DFT results

| Formula | Symmetry | measured | Functional | Remark | Formation enthalpy [eV atom⁻¹] |
|---|---|---|---|---|---|
| tetragonal ordered Hg0.25Zn0.75O | P-4m2 | - | GGA-PBEsol | - | -1.16 |
| double perovskite Cs2NaFeCl6 | Fm-3m | - | rVV10 | - | -1.73 |
| Ru2CoNi2Al3 | R3m | - | GGA-PBEsol | - | -0.44 |
| tetragonal Hf3Sc2Zn | P4/mmm | - | HSE | - | 0.01 |
| rhombohedral AuBi2K5 | R-3m | - | r²SCAN | - | -0.53 |
| monoclinic Al2Co4NbNi2Ti3 | Cm | - | vdW-DF-cx | doubtful: it includes the strain energy of another functional's geometry | -0.43 |
| orthorhombic BiGaSe4 | Cmmm | - | DFT-LDA | - | 0.04 |
| orthorhombic Cl3CuFK2 | Amm2 | - | r2SCAN+rVV10 | - | -1.87 |
| orthorhombic IrPd4RuSi3 | Amm2 | - | optB86b-vdW | doubtful: it includes the strain energy of another functional's geometry | -0.50 |
| NaMgPuCl6 | P-31c | - | r2SCAN+rVV10 | - | -2.30 |
| CaEuAgSi3 | Fmmm | - | r²SCAN | - | -0.56 |
| Cr2ZrO8 | Pmn21 | - | r²SCAN | - | -2.27 |
| tetragonal Ge3La2Ru4Zn | P-4m2 | - | r2SCAN+SOC | - | -0.54 |
| Sr11O10S | R-3m | - | r²SCAN | - | -2.89 |
| Hf2Au | I4/mmm | - | r2SCAN+rVV10 | - | -0.46 |
| hexagonal GaInSb | P63/mmc | - | rSCAN | - | 0.09 |
| hexagonal Co19P12Zr5 | P-62m | - | r²SCAN | - | -0.84 |
| orthorhombic Al12O17 | Cmcm | - | HSE | - | -2.98 |
| C32H36Cl2N4O4Ru | P-1 | - | r2SCAN+rVV10 | - | -0.19 |
| orthorhombic K2PdTe2 | Cmc21 | - | SCAN+rVV10 | doubtful: it includes the strain energy of another functional's geometry | -0.90 |
| tetragonal CoGa3 | P42/mnm | formation enthalpy -118 kJ/mol (by high-temperature direct synthesis calorimetry) | r²SCAN | - | -0.19 |
| triclinic C13H4F5N | P-1 | - | r2SCAN+rVV10 | - | -0.39 |
| monoclinic Sr3Co2CmO8 | Cm | - | r2SCAN+U | - | -2.46 |
| Ti6C | P-31m | - | SOGGA | - | -0.23 |
| hexagonal CdCeCu | P-62m | - | r²SCAN | - | -0.22 |
| CsWSO6 | P312 | - | r²SCAN | - | -1.60 |
| orthorhombic IrPt2V | Ama2 | - | r²SCAN | - | -0.47 |
| Ta8Mg | I4/mmm | - | PET-OMAD-S (machine-learned potential) | - | 0.14 |
| Sr2Ir2Si2B | C2/m | - | r²SCAN | - | -0.80 |
| Cd2Zn2SSe3 | Amm2 | - | PET-MAD-S 1.6 (machine-learned potential) | - | -0.82 |
| tetragonal Cu3Hg5 | P4/mmm | - | r2SCAN+SOC | - | 0.14 |
| orthorhombic ordered In0.75Ga0.25Te0.5S0.5 | F222 | - | r²SCAN | - | -0.38 |